Computed values

formula  space group  case  functional  mean atomic volume [Å^3/atom]  experimental value
Sc₄SeS₃  Pm3̄m  -  PET-OMAD-S (machine-learned potential)  17.7  -
MnPaF₆  Fm3̄m  -  r2SCAN+U  20.1  -
HfNiH  Cmcm  -  r2SCAN  11.0  -
Sn2GeSi5  Cmm2  -  r2SCAN  23.7  -
ZrRhSb  F4̄3m  -  r2SCAN+rVV10  20.6  -
KAsS₂  R3̄m  -  PET-OMat-S (machine-learned potential)  23.5  -
T2-MgAl2C2  P-3m1  at 2 GPa  PET-OMat-S (machine-learned potential)  11.4  MgAl2C2 (P-3m1) at ambient pressure: volume 11.49 Å³/atom (298 K, diffraction)
TiMo₂  I4/mmm  -  r2SCAN  15.7  -
KO₃Cl phase II  -  -  PBEsol  16.3  KO3Cl (P21/m): volume 17.05 Å³/atom (diffraction)
Ne2MoS2  P3m1  -  r2SCAN+rVV10  19.0  -
TlPt2S3  P-3m1  -  HSE06  22.9  -
LiNCO  R3m  -  r2SCAN  10.6  -
Li10SrGe6O18  P1  -  r2SCAN  11.4  -
ScZrRu₂Ge₂  P6̄2m  -  PBE  16.6  -
HfNbO₄  R3̄m  +1.2% uniaxial strain along [0001]  r2SCAN  10.5  -
ZnSe  P63/mmc  -  r2SCAN  19.0  ZnSe (F-43m): volume 22.76 Å³/atom (diffraction)
α-V₃S  -  -  r2SCAN+rVV10  12.4  volume 12.86 Å³/atom (diffraction)
B1 NaI  -  -  PBE+D3(BJ)  32.7  volume 33.90 Å³/atom (diffraction)
LiAu₂As  Cmme  -  r2SCAN  22.4  -
Ba₂Co₄O₇  Imm2  -  r2SCAN+U  15.5  -
D022 NbGa₃  -  +1.5% biaxial strain in the (001) plane  PET-OMat-S (machine-learned potential)  16.5  unstrained NbGa3 (I4/mmm): volume 15.65 Å³/atom (293 K, diffraction)
BaCdO₂  R3̄m  -  r2SCANh  16.4  BaCdO2 (Pnma): volume 16.86 Å³/atom (diffraction)
KSrPo₃  Cmcm  no spin  r2SCAN+rVV10  42.5  -
GaAlP₂  P3m1  at 8 GPa  PET-OMAD-S+D3(BJ) (machine-learned potential)  18.3  -